Simulation summary

tetragonal MgCo2Si in P4/mmm; r2SCAN; unscreened intraband plasma energy 4.10 eV; smallest eigenvalue of the unscreened plasma frequency tensor 3.90 eV; lowest plasmon excitation energy 19.04 eV; plasmonic quality factor −ε1/ε2 at 633 nm 0.08; solar absorptivity of the opaque material 46 %; T_lum (film thickness 10 nm) 27 %
monoclinic Fe2Pt3Co in C2/m; PBEsol; V/N 13 Å³ per atom
tetragonal BiScTe (001) in P4/nmm; r2SCAN+rVV10; E_surf 0.5 J/m²
zavaritskite (bismuth oxyfluoride) in P4/nmm, (101) face, Bi-terminated, with O beneath, from the bulk band edges; HSE06; CBM depth below vacuum 1.5 eV
Zn on ZnSe(001); r2SCAN with HSE06 band edges (remark: this method failed a lab check: a barrier's change between two contacts on one III–V crystal; this method failed a lab check: a barrier's change between two nitrides or other such compounds on Si or Ge); n-type Schottky barrier 0.636 eV; p-type Schottky barrier 1.65 eV [measured: Zn on ZnSe: Schottky barrier for electrons 0.85 eV ((001) face, laterally homogeneous contact)]
monoclinic Cs2GaNpBr6 in C2/m; r2SCAN+rVV10; energy above the ground-state hull 69 meV per atom; cohesive energy 3.55 eV atom⁻¹; crystallographic density Dx 4.53 g cm⁻³; energy of formation including the spin-orbit interaction -1.684 eV atom⁻¹
BiRhO3 in Pnma; HSE06; calculated energy band gap 1.7 eV [measured: band gap 1.3 eV (powder, diffuse reflectance)]
hexagonal YAu4Sn in P6/mmm; PBEsol; lowest optical phonon frequency at Γ (imaginary shown as negative) 25.71 cm^-1
Ba on CdZnTe2(110); r2SCAN with HSE06 band edges (remark: this method failed a lab check: a barrier's change between two contacts on one III–V crystal; this method failed a lab check: a barrier's change between two nitrides or other such compounds on Si or Ge); n-type Schottky barrier 0.42 eV; p-type Schottky barrier 1.06 eV
TiTaIrPtSi2 in Pmm2; HSE06; magnetization M 0.0 μB per atom
C11H12N2S in P-1; r2SCAN+rVV10; electron effective mass 5.80 m_0
Sr2CoWO6 in P-1; r2SCAN+U; abs(CQ) for Co 103 MHz; highest NQR transition frequency for Co 22.0 MHz; W-site Vzz 1.88 ×10²¹ V/m²; EFG asymmetry parameter η at the W site 0.48